Computed values

| Crystal | Symmetry | Functional | Vibrational entropy at 50 K [J/(mol K)] | Vibrational entropy at 100 K [J/(mol K)] | Vibrational entropy at 200 K [J/(mol K)] | Vibrational entropy at 298 K [J/(mol K)] | Vibrational entropy at 600 K [J/(mol K)] | Vibrational entropy at 1000 K [J/(mol K)] | lab value |
|---|---|---|---|---|---|---|---|---|---|
| GaBiTe | Pm | r2SCAN+rVV10 | 31.5 | 65.1 | 110.1 | 138.6 | 189.9 | 228.0 | - |
| CrTlF4 | C2/c | r2SCAN+U | 30.0 | 67.8 | 130.2 | 177.6 | 273.0 | 347.4 | - |
| ordered Mg0.5Hg0.5O | R-3m | DFT (r2SCAN) | 5.2 | 14.0 | 31.4 | 46.0 | 76.6 | 101.0 | - |
| DyNaSe2 | R-3m | r2SCAN+rVV10 | 18.0 | 57.2 | 115.6 | 153.2 | 221.6 | 272.4 | - |
| Mn3Sr4O10 | Cmce | r2SCAN+U | 26 | 97 | 240 | 360 | 619 | 826 | - |
| ordered CrSe0.5S1.5 | P3m1 | r2SCAN+rVV10 | 4.5 | 17.4 | 47.7 | 72.0 | 120.3 | 157.8 | - |
| NbRbOBr4 | C2 | r2SCAN+rVV10 | 53.2 | 123.2 | 219.1 | 282.1 | 398.3 | 486.5 | - |
| Mn5O9F | P1 | r2SCAN+U+rVV10 | 10 | 40 | 126 | 216 | 430 | 610 | - |
| Sb2Te2S | R-3m | r2SCAN+rVV10 | 42.0 | 101.0 | 178.0 | 226.0 | 312.0 | 375.5 | standard entropy = 200.2 J/(mol K) (298 K, EMF of concentration cells) |
| SrBa2B2S6 | C2/m | r2SCAN+rVV10 | 51 | 133 | 257 | 344 | 517 | 652 | - |
| AgCrTe2 | R3m | r2SCAN+rVV10 | 31.6 | 73.6 | 132.4 | 170.4 | 238.4 | 289.2 | - |
| Nb2Li2SeS3 | P3m1 | DFT (r2SCAN) | 8.0 | 39.2 | 120.0 | 184.8 | 314.4 | 414.4 | - |
| Co2SrGe2 | I4/mmm | DFT (r2SCAN) | 14.5 | 53.0 | 118.5 | 164.0 | 248.0 | 311.0 | - |
| SrGeOS | Pbcm | DFT (r2SCAN) | 12.0 | 37.6 | 83.6 | 117.2 | 182.4 | 232.4 | - |
| Nd2Te3 (dineodymium tritelluride) | Pnma | r2SCAN+rVV10 | 37.0 | 97.0 | 175.0 | 223.0 | 309.0 | 372.5 | Nd2Te3 (phase not stated): standard entropy = 60.56 cal/(mol K) (298 K) |
| double perovskite NbSmSr2O6 | - | DFT (r2SCAN) | 20 | 70 | 167 | 243 | 399 | 522 | - |
| PbHgCs2 | Cmcm | DFT (r2SCAN) | 90.0 | 152.4 | 219.6 | 258.8 | 328.4 | 379.2 | - |
| Cu9SbAs2S12 | I-42m | DFT (r2SCAN) | 91 | 262 | 557 | 766 | 1164 | 1466 | - |
| double perovskite NbAlCa2O6 | - | DFT (r2SCAN) | 6 | 33 | 106 | 173 | 321 | 443 | - |
| Ge2O3 | R-3 | r2SCAN+rVV10 | 5.5 | 20.0 | 55.5 | 88.0 | 161.5 | 222.0 | - |
| Ag3PdF7 | Cm | DFT (r2SCAN) | 58 | 140 | 267 | 360 | 538 | 675 | - |
| VP4 (vanadium tetraphosphide) | C2/c | DFT (r2SCAN) | 3.5 | 18.5 | 61.0 | 98.5 | 177.0 | 238.5 | - |
| MoV3S8 | Cm | r2SCAN+rVV10 | 13 | 56 | 168 | 262 | 454 | 602 | - |
| ordered Mg0.2Cd0.8S | R3m | r2SCAN+rVV10 | 11.4 | 26.2 | 50.8 | 68.2 | 101.4 | 126.6 | - |
| MgY2GeO6 | R-3 | DFT (r2SCAN) | 17 | 52 | 128 | 195 | 344 | 465 | - |
| CaZnNiF6 | P42nm | r2SCAN+U | 15.3 | 57.6 | 148.5 | 220.5 | 365.4 | 477.0 | - |
| ZrLa3Sb5 | P63/mcm | r2SCAN+rVV10 | 55.8 | 158.4 | 296.1 | 382.5 | 537.3 | 651.6 | - |
| CrKCs2F6 | Fm-3m | r2SCAN+U | 46 | 120 | 237 | 321 | 483 | 608 | - |
| Ni2In3 | P-3m1 | DFT (r2SCAN) | 21.5 | 69.0 | 141.0 | 188.0 | 273.5 | 336.5 | - |
| LiKSe | P4/nmm | DFT (r2SCAN) | 11.7 | 36.3 | 75.0 | 101.7 | 152.1 | 189.9 | - |
| Th2N2Se | P-3m1 | DFT (r2SCAN) | 14.0 | 46.5 | 100.5 | 141.0 | 221.0 | 283.0 | - |
| ordered Mg0.5Zn0.5O | Pna21 | DFT (r2SCAN) | 2.0 | 8.4 | 23.2 | 36.6 | 66.6 | 91.0 | - |